First-principles data

[r²SCAN] HfTa2B4 (space group Immm, #71): cell volume per atom = 10.6 A^3/atom
[r²SCAN] Ba2Pd3As3 (space group Immm, #71): cell volume per atom = 22.8 A^3/atom
[PBEsol] ZnGa2Se3S (space group Cm): cell volume per atom = 22.6 A^3/atom
[r²SCAN] PbAmF7 (space group P21): cell volume per atom = 16.8 A^3/atom
[r²SCAN] W3MoAl4B4 (space group Imm2, #44): cell volume per atom = 11.5 A^3/atom
[r2SCAN+U] BaSr2Cr2O8 (space group C2): cell volume per atom = 14.3 A^3/atom
[HSE06] Ag2HgSiSe4 (space group Pmn2_1, #31): cell volume per atom = 26.0 A^3/atom
[r²SCAN] Na3Y2MnS6 (space group C2/m, #12): cell volume per atom = 21.4 A^3/atom
[r²SCAN] cubic Pb2MgTeO6: cell volume per atom = 12.7 A^3/atom; vs experimental value: volume = 12.72 Å³/atom (diffraction)
[PBEsol] AgBC4N4 (space group P-43m, #215): cell volume per atom = 18.4 A^3/atom
[r2SCAN+U] HoCuO3 (space group Pnma, #62): cell volume per atom = 11.1 A^3/atom
[PBEsol] LuScAu2O6 (space group P2/m, #10), +1.5% equibiaxial strain in (100): cell volume per atom = 13.6 A^3/atom